Simulation summary

Within r2SCAN meta-GGA, a configurationally random alloy of SrBiSbO$_{6}$ (P$\bar{3}$1m) is found to have an average volume per atom of 15.3 A^3/atom.

Within r2SCAN+rVV10, Pb$_{2}$Zr$_{3}$S$_{8}$ (C2/m) is found to have an average volume per atom of 25.2 A^3/atom.

Within r2SCAN meta-GGA, lithium beryllium phosphate (I$\bar{4}$) is found to have an average volume per atom of 9.9 A^3/atom.

Within DFT (PBEsol), Pd4AuCuSn2 (Pmmm) (-3% biaxial strain in the (001) plane) is found to have an average volume per atom of 15.5 A^3/atom.

AgGa$_{2}$ (P$\bar{3}$m1) was studied in r2SCAN meta-GGA, where its average volume per atom equals 17.2 A^3/atom.

Within vdW-DF2, HfNbSnS6 (R3) is found to have an average volume per atom of 25.1 A^3/atom.

Within r2SCAN+rVV10, C$_{8}$H$_{13}$NO$_{2}$ (P2$_{1}$) is found to have an average volume per atom of 8.2 A^3/atom. As measured, it has a volume of 8.90 Å³/atom (193 K, diffraction).

Within r2SCAN meta-GGA, Sc$_{6}$Ge$_{2}$AsTe$_{3}$ (C2/m) is found to have an average volume per atom of 23.2 A^3/atom.

SnSi$_{11}$ (P3m1) was studied in PET-MAD-S 1.6 (machine-learned potential), where its average volume per atom equals 21.3 A^3/atom.

Within r2SCAN meta-GGA, Ni$_{7}$Pd$_{2}$ (P$\bar{3}$1m) is found to have an average volume per atom of 11.7 A^3/atom.

Mg$_{5}$Pt$_{4}$Cu (P4/mmm) was studied in r2SCAN meta-GGA, where its average volume per atom equals 15.4 A^3/atom.

Within r2SCAN meta-GGA, NbNi$_{3}$Pd$_{2}$ (Cmmm) is found to have an average volume per atom of 13.1 A^3/atom.